Simulation summary

According to r2SCAN+rVV10, ordered ZnSnSb0.5As1.5 in C2, No. 5 has a max. principal κ_L (300 K, BTE, r2SCAN) of 13.46 W m⁻¹ K⁻¹.
At the r2SCAN shifted to the HSE06 gap level, RuP3O9 in C2/c, No. 15 shows a refractive index at 589 nm for light polarized along b of 1.74, a n(589 nm) at 16° from c of 1.78 and a real part of the refractive index at 589 nm with the electric field 53° off the a axis of 1.79.
At the r²SCAN level, IrScY in C2/m, No. 12 shows an unscreened intraband plasma energy of 2.49 eV, a lowest of the three principal unscreened plasma energies of 2.27 eV, a lowest plasmon energy ħω_pl of 11.92 eV, a negative of the ratio of the real to the imaginary part of the permittivity at 633 nm of 0.32, an absorptance averaged over the solar spectrum in the opaque limit of 48 % and a visible light transmittance of a 10 nm film of 39 %.
According to r²SCAN, FeCr2Ge in Ama2, No. 40 has a ΔH_f of 0.09 eV atom⁻¹.
At the r²SCAN level, Ga2Ir3V in P4/mmm, No. 123 shows a V-3d N(E_F) per eV per V atom of 1.02, an Ir-5d N(E_F) per eV per Ir atom of 0.28, a Ga-4s N(E_F) per eV per Ga atom of 0.044 and a Ga-4p N(E_F) per eV per Ga atom of 0.093.
At the r2SCAN+U level, Pd3NiCaO8 in R-3m, No. 166 shows an rms displacement of O along c at 298 K of 0.101 angstrom and a root mean square atomic displacement (O, ⊥ c, 298 K) of 0.073 angstrom.
At the r2SCAN+rVV10 with HSE06 band edges level, Pm-3m Ni3Ge(110) on F-43m ScPdSb(110) (remark: this method failed a lab check: a barrier's change between two metals on one substrate) shows an electron barrier height of 0.48 eV and a hole barrier height of -0.08 eV.
According to r²SCAN, Au4CuMg2Sr in R-3m, No. 166 (remark: metallic, and in good metals electrons carry most of the heat) has a K/G of 3.53, a longitudinal speed of sound of 3.05 km s⁻¹, a transverse sound velocity of 1.38 km s⁻¹, an average elastic wave velocity v_m of 1.56 km s⁻¹, a T_Debye of 170 K and a minimum lattice thermal conductivity of 0.43 W m⁻¹ K⁻¹.
According to r²SCAN, the (111) surface of Hf2Ga3 in Fdd2 (ending in Hf over Ga and, on the other side, ending in Ga over Ga and Hf) has a surface energy γ̄ (mean of top and bottom surfaces) of 1.84 J m⁻² and an average isotropic surface stress (positive = tensile) of 2.2 N/m.
According to r2SCAN+D3(BJ), C10H10Ru in Pnma, No. 62 (shear strain of +1.5% between the [100] and [001] directions) has a harmonic average of the effective mass of holes over crystal directions of 4.692 m₀, a total energy per atom referenced to zero strain of 0.054 meV per atom and a shearing stress (τ) of 0.120 GPa.
According to HSE06, Al3Cu2Pd in P4/mmm, No. 123 (remark: without LO-TO splitting) has a maximum zone-center phonon frequency (no LO-TO splitting) of 318 cm-1.
According to r²SCAN, AlZn2LiO4 in I-42m, No. 121 has a ΔH_f of -2.32 eV atom⁻¹.
At the HSE06 level, IrZr2 in I4/mcm, No. 140 (shear strain of +3% between the [100] and [001] directions) shows a frequency of the lowest Γ-point optical mode (negative values denote imaginary frequencies) of 86.97 cm-1.
At the r2SCAN with HSE06's shift level, amorphous Ge39Sb25S21Se15 (remark: a learned potential made the glass) shows a refractive index at a wavelength of 1550 nm of 4.147.
At the r2SCAN+rVV10 with HSE06 band edges level, the point defect Br_Se in AuRbSe in Cmcm, No. 63 (in the growth limit that most favours this defect) shows a defect formation energy at the valence band maximum (q = +1) of 1.27 eV and a defect formation energy at the valence band maximum (q = -1) of 3.66 eV.
At the r²SCAN level, α-MnAs in P63/mmc, No. 194 shows an elastic stiffness C11 of 126 GPa, an elastic stiffness C12 of 57.7 GPa, an elastic stiffness C13 of 38.0 GPa, an elastic stiffness C33 of 112 GPa and an elastic stiffness C44 of 59.3 GPa. As measured, MnAs (P63/mmc) has a C11 of 49.8 GPa (single crystal, inverted from compliances measured by Dörfler and Bärner), a C12 of 12.7 GPa (single crystal, inverted from compliances measured by Dörfler and Bärner), a C13 of 14 GPa (single crystal, inverted from compliances measured by Dörfler and Bärner), a C33 of 119 GPa (single crystal, inverted from compliances measured by Dörfler and Bärner) and a C44 of 37 GPa (single crystal, inverted from compliances measured by Dörfler and Bärner).